With WC, we obtain for InNbO4 (space group F-43m, No. 216) (remark: without LO-TO splitting) a highest optical phonon frequency at Γ of 975 cm-1. Experimentally, InNbO4 (P2/c) has a highest zone-centre phonon of 817 cm⁻¹ (powder, Raman spectroscopy).
With LDA, we obtain for 2H-MoTe2 (space group P6_3/mmc, No. 194) (+3.6% shear strain between [11-20] and [0001]) (remark: without LO-TO splitting) a highest optical phonon frequency at Γ of 296 cm-1. In experiments on unstrained MoTe2 (P63/mmc), the highest zone-centre phonon is 290 cm⁻¹ (micro-Raman).
Calculations on Sc3S (space group Cmcm, No. 63) with r2SCAN (remark: without LO-TO splitting) yield a highest optical phonon frequency at Γ of 285 cm-1.
Calculations on CaCuScSeS2 (space group Cmcm, No. 63) with r2SCAN (remark: without LO-TO splitting) yield a highest optical phonon frequency at Γ of 320 cm-1.
Calculations on zircon-type SmVO4 with r2SCAN (remark: without LO-TO splitting) yield a highest optical phonon frequency at Γ of 906 cm-1. When it is measured, the highest zone-centre phonon is 877 cm⁻¹ (Raman).
Calculations on Hg7Cu (space group Cmmm, No. 65) with PET-MAD-S 1.6 (machine-learned potential) (remark: without LO-TO splitting) yield a highest optical phonon frequency at Γ of 131 cm-1.
Calculations on W2Co (space group I4/mcm, No. 140) with EAM (force field) (remark: without LO-TO splitting) yield a highest optical phonon frequency at Γ of 347 cm-1.
Calculations on MgPdF6 (space group P-31c, No. 163) with r2SCAN (remark: without LO-TO splitting) yield a highest optical phonon frequency at Γ of 665 cm-1.
Calculations on InAl2NP2 (space group Imm2) (at 8 GPa) with r2SCAN (remark: without LO-TO splitting) yield a highest optical phonon frequency at Γ of 779 cm-1.
With r2SCAN, we obtain for Tl2SrZn2S4 (space group C2/m, No. 12) (remark: without LO-TO splitting) a highest optical phonon frequency at Γ of 301 cm-1.
Calculations on Be2Mg3Se5 (space group R3m, No. 160) with MACE-MPA-0 (machine-learned potential) (remark: without LO-TO splitting) yield a highest optical phonon frequency at Γ of 545 cm-1.
With r2SCAN+rVV10, we obtain for stannite Cu2HgSnTe4 (remark: without LO-TO splitting) a highest optical phonon frequency at Γ of 191 cm-1.
With r2SCAN+D3(BJ), we obtain for NbOClBr2 (space group C2, No. 5) (-2.4% uniaxial strain along [100], other dimensions held) (remark: without LO-TO splitting) a highest optical phonon frequency at Γ of 650 cm-1.